When MgRu2Ge2 [I4/mmm] is calculated with PBEsol+DMFT, the Sommerfeld coefficient γ is 2.475 mJ/(mol K²).

When Ca2MnGaO5 [Pnma] is calculated with r2SCAN+U, the constant-volume heat capacity at 50 K is 22.5 J/(mol K), the constant-volume heat capacity at 100 K is 73.8 J/(mol K), the constant-volume heat capacity at 200 K is 145.8 J/(mol K), the constant-volume heat capacity at 298 K is 179.1 J/(mol K), the constant-volume heat capacity at 600 K is 210.6 J/(mol K) and the constant-volume heat capacity at 1000 K is 219.6 J/(mol K).

We ran r²SCAN on TaWB [Cmcm] and found that its E_hull is 21 meV/atom, its E_coh is 7.96 eV per atom, its total density of states (TDOS) at EF is 0.29 per eV per atom, its unrenormalized Sommerfeld coefficient γ0 is 2.04 mJ/(mol K²), its crystal density is 16.22 g cm⁻³ and its spin-orbit-corrected formation energy per atom is -0.592 eV per atom.

We ran r²SCAN on Mg5Si3 [P4/ncc] and found that its E_hull is 130 meV/atom, its E_coh is 2.88 eV per atom, its total density of states (TDOS) at EF is 0.26 per eV per atom, its unrenormalized Sommerfeld coefficient γ0 is 4.88 mJ/(mol K²) and its crystal density is 2.21 g cm⁻³.

When the InNiSb(1 1 0) surface [F-43m] (10.9 Å film) is calculated with PBEsol+DMFT, the Sommerfeld coefficient γ is 2.811 mJ/(mol K²).

When Co2Ni9Pd [P4/mmm] is calculated with r²SCAN, the E_hull is 29 meV/atom, the E_coh is 4.60 eV per atom, the total density of states (TDOS) at EF is 1.08 per eV per atom, the unrenormalized Sommerfeld coefficient γ0 is 30.6 mJ/(mol K²) and the crystal density is 9.47 g cm⁻³.

We ran PBEsol+DMFT at 600 K with a fixed double counting on HfZr2Ni [Cmcm] and found that its magnetic-ion contribution to the states at the poorer edge of the DMFT gap (0 if there is no gap or a wide band sets it) is 0.00 % and its electronic heat capacity coefficient by DMFT is 11.36 mJ/(mol K²).

We ran PBEsol+DMFT on BaCrPO6 [P312] and found that its Sommerfeld coefficient γ is 49.230 mJ/(mol K²).

We ran r2SCAN, quasi-harmonic to first order, at constant pressure, with the electrons' part, if any on Sr-åkermanite (strontium magnesium disilicate) (Sr2MgSi2O7) [P-421m] and found that its heat capacity at constant pressure at 300 K (r2SCAN) is 212 J/(mol K).

We ran PBEsol+DMFT on CoTeI [Pmmn] (at 3 GPa) and found that its Sommerfeld coefficient γ is 4.095 mJ/(mol K²).

When Al2CS [I-42d] is calculated with r²SCAN, the lowest zone-centre optic mode frequency (negative when imaginary) is 202.2 cm^-1, the average linear thermal expansion coefficient at 300 K is 4.501 10⁻⁶/K, the macroscopic Grüneisen parameter at 300 K is 0.829, the heat capacity at 300 K under constant pressure is 72.76 J/(mol K) and the absolute entropy at 298.15 K is 63.16 J/(mol K).

When K6CoS4 [P63mc] is calculated with r2SCAN+rVV10, the constant-volume heat capacity at 50 K is 94 J/(mol K), the constant-volume heat capacity at 100 K is 189 J/(mol K), the constant-volume heat capacity at 200 K is 246 J/(mol K), the constant-volume heat capacity at 298 K is 262 J/(mol K), the constant-volume heat capacity at 600 K is 271 J/(mol K) and the constant-volume heat capacity at 1000 K is 273 J/(mol K).

We ran r²SCAN on La5Sn [C2/m] and found that its E_hull is 54 meV/atom, its E_coh is 4.14 eV per atom, its total density of states (TDOS) at EF is 1.24 per eV per atom, its unrenormalized Sommerfeld coefficient γ0 is 17.58 mJ/(mol K²), its crystal density is 6.68 g cm⁻³ and its spin-orbit-corrected formation energy per atom is -0.316 eV per atom.

We ran r²SCAN on Hf3NbMn4 [Pmmm] and found that its E_hull is 158 meV/atom, its E_coh is 4.79 eV per atom, its total density of states (TDOS) at EF is 0.83 per eV per atom, its unrenormalized Sommerfeld coefficient γ0 is 15.60 mJ/(mol K²), its crystal density is 10.59 g cm⁻³ and its spin-orbit-corrected formation energy per atom is 0.005 eV per atom.

We ran PBEsol+DMFT on Ni3Sb4 [C2/m] (at 7.5 GPa) and found that its Sommerfeld coefficient γ is 7.826 mJ/(mol K²).

We ran r2SCAN+rVV10 on dicesium trisulfide (Cs2S3) [Cmc21] and found that its vibrational entropy S_vib at T = 50 K is 48.0 J/(mol K), its vibrational entropy S_vib at T = 100 K is 101.5 J/(mol K), its vibrational entropy S_vib at T = 200 K is 171.0 J/(mol K), its vibrational entropy S_vib at T = 298 K is 216.5 J/(mol K), its vibrational entropy S_vib at T = 600 K is 300.5 J/(mol K) and its vibrational entropy S_vib at T = 1000 K is 363.5 J/(mol K).

When Zr6CS3 [P21/c] is calculated with r²SCAN, the E_hull is 87 meV/atom, the E_coh is 6.35 eV per atom, the total density of states (TDOS) at EF is 0.55 per eV per atom, the unrenormalized Sommerfeld coefficient γ0 is 12.9 mJ/(mol K²) and the crystal density is 6.17 g cm⁻³.

When Ni5AlB2 [Immm] is calculated with r²SCAN, the E_hull is 86 meV/atom, the E_coh is 5.22 eV per atom, the total density of states (TDOS) at EF is 0.42 per eV per atom, the unrenormalized Sommerfeld coefficient γ0 is 7.92 mJ/(mol K²) and the crystal density is 7.13 g cm⁻³.

We ran r2SCAN+U on Sr2NiRuO6 [P4/mnc] and found that its E_hull is 10 meV/atom, its total density of states (TDOS) at EF is 0.46 per eV per atom, its unrenormalized Sommerfeld coefficient γ0 is 10.9 mJ/(mol K²) and its crystal density is 5.95 g cm⁻³.

We ran r²SCAN on Ca4TiN4 [P-1] and found that its vibrational entropy S_vib at T = 50 K is 7.2 J/(mol K), its vibrational entropy S_vib at T = 100 K is 37.8 J/(mol K), its vibrational entropy S_vib at T = 200 K is 114.3 J/(mol K), its vibrational entropy S_vib at T = 298 K is 180.0 J/(mol K), its vibrational entropy S_vib at T = 600 K is 319.5 J/(mol K) and its vibrational entropy S_vib at T = 1000 K is 429.3 J/(mol K).

In the lab, MgTi2O5 (Cmcm) shows a standard entropy of 127 J/(mol K) (powder, low-temperature calorimetry 50-298 K). We ran a learned potential, harmonic, on a structure that the potential relaxed and DFT didn't on magnesium dititanate (MgTi2O5) [C2/c] and found that its edge ratio ν_high/ν_low of the lowest-lying vibrational band gap predicted by an ML potential (1 for a gapless spectrum) is 1, its MLIP zero-point energy E_ZPE is 75.8 meV/atom and its MLIP vibrational entropy S_vib at 298 K is 120.0 J/(mol K).

When CaRh2B2 [Fddd] is calculated with PBEsol+DMFT, the Sommerfeld coefficient γ is 2.190 mJ/(mol K²).

We ran r²SCAN on Pd2Al with Ag on 3 of 16 Pd sites and found that its volume change on formation from the elements is -5.56 %, its ΔHf is -0.724 eV/atom and its ΔE vs. competing phases is 0.033 eV/atom.

We ran r2SCAN+rVV10 on MgCdTeSe [R3m] and found that its vibrational entropy S_vib at T = 50 K is 29.6 J/(mol K), its vibrational entropy S_vib at T = 100 K is 67.6 J/(mol K), its vibrational entropy S_vib at T = 200 K is 124.0 J/(mol K), its vibrational entropy S_vib at T = 298 K is 161.2 J/(mol K), its vibrational entropy S_vib at T = 600 K is 229.2 J/(mol K) and its vibrational entropy S_vib at T = 1000 K is 279.6 J/(mol K).